DFT results

crystal  symmetry  system  method  remark  result  expt.
film of hexagonal K3P(10-10) on hexagonal ZnO(11-20)  -  -  r2SCAN+rVV10  -  work of separation per unit area 0.834 J/m2; smallest cross-interface atomic separation 2.34 Å; interface dipole (ID) -2.37 eV  -
HfZrO4  Pc  Hf vacancy, an ordered alloy  HSE06 hybrid DFT  the host may rearrange around v_Hf(-1); v_Hf can rearrange into a lower defect  net spin magnetic moment m_s at defect charge -1 1 μ_B  -
YPS  Pnma  -  r2SCAN meta-GGA  -  effective mass of electrons 0.32 m0  -
B-Ta2O5  -  -  r2SCAN meta-GGA  -  energy separation between the two highest valence bands 0.20 eV  -
α-Hg  -  -  HSE06 hybrid DFT  -  V/N 27.7 Å³ per atom  volume 23.35 Å³/atom (diffraction)
Ni4Ga3Al  P4/mmm  -  r2SCAN meta-GGA  -  reflectivity for light of wavelength 450 nm 43 %; reflectivity for light of wavelength 550 nm 44 %; reflectivity for light of wavelength 633 nm 35 %; reflectivity for light of wavelength 650 nm 35 %  -
Ga1 Ir1 Ta1  P-6m2  -  r2SCAN meta-GGA  -  V_zz(Ta) -22.2 ×10²¹ V/m²; η_Q(Ta) 0.00; magnitude of e²qQ/h at the Ta site 1700 MHz; position of the highest-frequency peak in the tantalum NQR spectrum 364 MHz; V_zz(Ga) 13.5 ×10²¹ V/m²; η_Q(Ga) 0.00  -
2H delafossite CuCrO2  -  UUDD spin arrangement  HSE06+BSE  -  ground-state direct-exciton binding energy 1.102 eV  -
81.3HfO2·9.9Ta2O5·8.8GeO2 glass  -  -  r2SCAN+rVV10  a learned potential made the glass  Cahill minimum lattice thermal conductivity at 300 K 0.88 W m-1 K-1; Cahill-Pohl minimum thermal conductivity at high temperature 0.96 W m-1 K-1; longitudinal speed of sound 4.59 km/s; transverse sound speed c_T 2.41 km/s  -
MgPd6Sb  P4/mmm  -  r2SCAN meta-GGA  -  CIE L* 83; CIELAB a* 0.00; CIELAB yellow-blue coordinate b* 4; CIE 1976 a,b chroma 4  -
Al2 Mg1 O4  P3m1  -  r2SCAN meta-GGA  -  rms atomic displacement of magnesium per Cartesian direction at 298 K 0.063 Å; rms atomic displacement of aluminum per Cartesian direction at 298 K 0.057 Å; rms atomic displacement of oxygen per Cartesian direction at 298 K 0.062 Å  -
Ba3 Ca1 O8 Ti2  P-3m1  -  GW (G0W0 from r2SCAN)  -  theoretical energy band gap 6.57 eV  -
As1 O5 Rb1 Ti1  Pna21  -  r2SCAN meta-GGA  -  electron effective mass along c 3.5 m0; electron mass parallel to the b-axis 12 m0; electron effective mass along [100] 14 m0  -
CuPd(110)/corundum-type Al2O3(0001) interface  -  -  r2SCAN+rVV10  this method failed a lab check: a work of adhesion's change between two substrates  interface separation energy 1.38 J/m2; W_ad (capped at 2γ_metal) 1.38 J/m2; wetting angle 107 deg  -
Cu1 Ga2 Ni2  P4/mbm  -  r2SCAN meta-GGA  -  unscreened Drude ħω_p 4.97 eV; smallest eigenvalue of the unscreened plasma frequency tensor 4.66 eV; lowest plasmon excitation energy 14.84 eV; opaque-surface solar absorptance α_sol 45 %; visible light transmittance of a 10 nm film 27 %; spectral width of the indefinite-permittivity range 0.00 eV  -
Mg1 O3 Zr1  R3c  at a temperature of 300 K  r2SCAN meta-GGA  -  upper cut-off frequency enclosing 50% of the integrated spectral thermal conductivity κ(ω) 77 1/cm; upper cut-off frequency enclosing 90% of the integrated spectral thermal conductivity κ(ω) 182 1/cm  -
Ir1 Ni1 Te6  R-3  Ir-193 Moessbauer spectrometry  r2SCAN meta-GGA  -  Ir isomer shift δ (vs. Ir metal) -0.63 mm/s  -
Ca1 O5 Zn4  I4/mmm  -  MACE-MPA-0 (machine-learned potential)  -  lowest optical phonon frequency at Γ (imaginary shown as negative) -51.26 1/cm  -
brannerite-type ZnV2O6  C2/m  (20-1) surface, ending in O over V, from the bulk band edges  r2SCAN meta-GGA  -  surface ionisation energy 8.95 eV  -
anatase HfO2  I41/amd  -  r2SCAN meta-GGA  -  avg. on-site spring constant k of Hf 404 N/m; avg. on-site spring constant k of O 229 N/m  -
C9H6Cl2N2S  P21/c  -  r2SCAN+rVV10  -  Bader partial charge averaged over C sites 0.21 e; Bader partial charge averaged over H sites 0.17 e; Bader partial charge averaged over N sites -1.33 e; Bader partial charge averaged over S sites 0.22 e; Bader partial charge averaged over Cl sites -0.24 e  -
Cl1 Cs1 F6  R-3m  [11-20] axis strained uniaxially by +2%  r2SCAN meta-GGA  -  static dielectric constant κ 7.7  -
Bi2 Cu1 O6 Ru1  P21/c  -  HSE06 hybrid DFT  -  theoretical energy band gap 1.48 eV  -
Mg2VN3  Cmc21  V on Mg's site  HSE06 hybrid DFT  -  (0/-1) acceptor level above the valence band 2.78 eV; (0/-1) acceptor level below the conduction band 0.28 eV  -
Ca1 P1 Sc1  I4/mmm  -  r2SCAN meta-GGA  -  plasma energy ħω_p 2.71 eV; square root of the mean-square Fermi velocity 3.65 ×10⁵ m/s; product of electrical resistivity ρ and carrier mean free path λ 26.6 ×10⁻¹⁶ Ω m²; lowest plasma frequency ω_p 1.21 eV; maximum plasma energy ħω_p 3.20 eV; electrical resistivity times electron mean free path (ρ·λ) for transport along the best axis 19.3 ×10⁻¹⁶ Ω m²  -
Al2 C4 Mo3 Nb3  P3m1  -  HSE06 hybrid DFT  -  DOS near E_F (about ±0.4 eV) 0.437 states/eV per atom  -
YWO4  C2  -  r2SCAN+U  -  V/N 12.2 Å³ per atom  -
Ca3 Cl2 Fe2 O5  I4/mmm  -  r2SCAN+U+rVV10  -  Bader partial charge averaged over Ca sites 1.61 e; Bader partial charge averaged over Fe sites 1.84 e; Bader partial charge averaged over O sites -1.38 e; Bader partial charge averaged over Cl sites -0.82 e  -
B2 C1 La1 Ni2  I4/mmm  using the LaIr2B2C cell parameters  r2SCAN meta-GGA  -  DOS near E_F (about ±0.2 eV) 0.458 states/eV per atom  -
Ag1 F1 O4  C2/m  -  r2SCAN+rVV10  without LO-TO splitting  maximum zone-center phonon frequency (no LO-TO splitting) 1552 1/cm  -
Ba1 N4 Sr1 Ti2  P4mm  -  HSE06 + spin-orbit coupling  -  thermopower S (undoped, T = 900 K) -491 μV K⁻¹  -
K5 La1 O4  Immm  -  r2SCAN meta-GGA  -  heat of formation -1.78 eV/atom  -